- YSc₃(BO₃)₄ (P1̄): HSE06 hybrid DFT theoretical bandgap 6.26 eV
- NaKZnS₂ (P3m1): r²SCAN0 theoretical bandgap 2.18 eV
- ScZrRuIr (F-43m): DFT (PBEsol) electronic density of states near the Fermi level (within about 0.2 eV) 0.258 states/eV per atom
- MnV5O12 (C2): r²SCAN + spin-orbit coupling orbital moment of Mn with magnetisation in the [−0.43 0 1] direction -0.003 Bohr magnetons, Mn orbital magnetic moment (spin quantization axis along b) -0.003 Bohr magnetons
- MgV₄O₁₀ (Pm): HSE06 hybrid DFT theoretical minimum vertical gap between the valence and conduction bands 2.57 eV
- Ta2Al3 (P4/m): r²SCAN-L E_f -0.28 eV/atom [experiment: Ta2Al3 (phase not stated): formation enthalpy = -94.6 kJ/mol (298 K, Knudsen effusion mass spectrometry)]
- Ba₂AgGa₄Ge₃ (P4̄m2): r2SCAN meta-GGA EFG tensor eigenvalue V_zz for Ba -2.98 ×10²¹ V/m², η_Q(Ba) 0.08, abs(C_Q) for Ba 17.0 MHz, Ba NQR frequency ν_NQR (highest line) 8.51 MHz, EFG tensor eigenvalue V_zz for Ag -6.21 ×10²¹ V/m², η_Q(Ag) 0.00
- Ag₂Au₂SnPbO₄ (C2), -0.5% biaxial strain in the (001) plane: DFT (PBEsol) cell volume per atom 16.6 Å³ per atom
- C₈H₁₂HgN₂S₂ (C2/c): HSE06 hybrid DFT theoretical minimum vertical gap between the valence and conduction bands 3.16 eV, theoretical E_gap with SO coupling 3.16 eV, theoretical E_g^dir (with SOC) 3.19 eV
- Ta₄CoAs (I422): r2SCAN meta-GGA abs(C_Q) for Co 76.0 MHz, Co NQR frequency ν_NQR (highest line) 16.3 MHz, EFG tensor eigenvalue V_zz for As 5.00 ×10²¹ V/m², η_Q(As) 0.00, abs(C_Q) for As 37.6 MHz, As NQR frequency ν_NQR (highest line) 18.8 MHz
- Rb₂Pa₂USe₆ (C2/m): r²SCAN+rVV10 cell volume per atom 34.0 Å³ per atom
- tin telluride (Pnma), -0.5% uniaxial strain along [010]: BEEF-vdW cell volume per atom 35.5 Å³ per atom [experiment: unstrained SnTe (Fm-3m): volume = 31.45 Å³/atom (diffraction)]